r²SCAN+rVV10 predicts that Ba₅Au₂O₂ (C2/m, No. 12) has an electrons per atom (filled shells, Ba 5p) of 5.9, a band centre from the Fermi level (filled shells, Ba 5p) of -13.96 eV, an electrons per atom (filled shells, Au 5d) of 9.8, a band centre from the Fermi level (filled shells, Au 5d) of -4.56 eV, an electrons per atom (filled shells, O 2p) of 5.3 and a band centre from the Fermi level (filled shells, O 2p) of -3.53 eV.
HSE06+BSE predicts that Cs₂RbAlF₆ (Fm3̄m, No. 225) has a binding energy of the lowest direct exciton of 1.454 eV and a refractive index at 589 nm with excitons of 1.532.
r²SCAN+U gives clinopyroxene CaMnGe₂O₆ an elastic constant (C46) of 2.4 GPa.
r²SCAN+rVV10 gives cubic YIr₂ (110) grown on cubic TbHg (110), fit 2 a work of separation of 3.57 J/m², a shortest distance across of 2.69 Å and a contact potential of 0.841 eV.
r2SCAN meta-GGA predicts that Sc₂Zr₂SbAs (I4mm, No. 107) has a wavelength (dip in reflectance) of 440 nm and a reflectance (dip in reflectance) of 37 %.
r2SCAN meta-GGA gives V₂Al (Fmmm, No. 69) a bulk modulus of 120 GPa.
r2SCAN meta-GGA predicts that Pd₂NiSi₄ (C2/m, No. 12) (+1.6% uniaxial strain along [100]) has a density of states within about 0.2 eV of the Fermi level of 0.324 states/eV per atom, an energy relative to the unstrained cell of 1.171 meV/atom and a uniaxial stress, positive in tension of 1.528 GPa.
G0W0@r²SCAN (with r²SCAN's spin-orbit coupling added) predicts that Hg₂SO₃F₄ (P2₁/c, No. 14) has a computed least direct gap by G0W0 with spin-orbit coupling of 4.27 eV and a computed excess of the least direct gap over the band gap by G0W0 with spin-orbit coupling of 0.24 eV.
DFT (PBEsol) predicts that TiMnCo₄ (F4̄3m, No. 216) (+3% biaxial strain in the (001) plane, other dimensions held) has a mean distance to the nearest neighbour of 2.466 Å, a shortest distance from Co to its first shell of neighbours of 2.338 Å and a longest distance from Co to its first shell of neighbours of 2.384 Å.
DFT (PBEsol) gives Pd₇Ge₂Si₂ (P3m1, No. 156) an energy of formation of -0.46 eV per atom.
HSE06 hybrid DFT predicts that Be₂Cd₃Se₅ (R3m, No. 160) (on the lattice of Be2Zn3Se5) has a computed band gap of 2.28 eV.
r2SCAN meta-GGA gives CaHfZn2 (P4/mmm) a permittivity at 633 nm (ε1) of 0.26 and a permittivity at 633 nm (ε2) of 20.
r2SCAN meta-GGA gives KRh2As2 (I4/mmm) an interband ε2 (0.5 eV) of 6.3, an interband ε2 (0.75 eV) of 8.6, an interband ε2 (1 eV) of 9.7, an interband ε2 (1.25 eV) of 9.3, an interband ε2 (1.5 eV) of 7.7 and an interband ε2 (2 eV) of 8.6.
r²SCAN with HSE06 band edges gives strontium replacing cesium (SrCs) in Cs₃IO₅ (Cmcm, No. 63) (site 8e at 0.27 0 0) a unpaired electrons (charge +1) of 0.00, a unpaired electrons (charge 0) of 1 and a unpaired electrons (charge -1) of 0.00.
r2SCAN meta-GGA predicts that Mg₅PdAu₆ (Immm, No. 71) has an interband ε2 (0.5 eV) of 98, an interband ε2 (0.75 eV) of 54, an interband ε2 (1 eV) of 32, an interband ε2 (1.25 eV) of 23, an interband ε2 (1.5 eV) of 17 and an interband ε2 (2 eV) of 14.
DD-r²SCANH predicts that a neutral vacant selenium site (VSe) (site 1 of 3) in Cd₅S₂Se₃ (Cm, No. 8) (30-atom cell) has a computed widest gap near the Fermi level of 1.930 eV and a computed gap between filled and empty levels of 1.930 eV.
HSE06 + SOC predicts that K₂AgSb (Cmcm, No. 63) has a undoped carriers of each sign (900 K) of 4.5e+15 per cm³.
r²SCAN + SOC predicts that electrons in La2Ti2SiO9 (C2/m) has a highest power factor over relaxation time (300 K) of 12 ×10¹⁰ W/(m K² s), a highest power factor over relaxation time (600 K) of 16 ×10¹⁰ W/(m K² s) and a highest power factor over relaxation time (900 K) of 17 ×10¹⁰ W/(m K² s).
HSE06 hybrid DFT gives Pm on Zn's site in ZnO (P63mc) (site 2b at 1/3 2/3 0.17) (remark: 4f levels left out) a transition level above valence band (+1/0) of 2.41 eV and a transition level below conduction band (+1/0) of 0.03 eV.
DFT (PBEsol) predicts that Ti3Mo2Co (P4/mmm) has a lowest optical phonon at the zone centre (negative if imaginary) of 77.95 cm⁻¹.
HSE06 hybrid DFT gives WMoS₄ (Cmm2, No. 35) a computed band gap of 1.53 eV. Experiment gives WMoS4 (alloy, P63/mmc) a band gap of 1.4 eV (photoluminescence at ambient conditions).
DFT (PBEsol) predicts that BaBe₁₃ (Fm3̄c, No. 226) has a net moment of 0.00 μB per atom.
r2SCAN meta-GGA gives Ni₁₂AlB₅ (Immm, No. 71) a colour CIELAB (L*) of 81, a colour CIELAB (a*) of -1, a colour CIELAB (b*) of 3 and a colour CIELAB (C*) of 3.
DFT (PBEsol) gives Ba2TeH2 (I4/mmm) a mean electronic relative permittivity of 6.032, a long-wavelength refractive index (mean over directions) of 2.456 and a birefringence (extraordinary less ordinary index) of -0.017.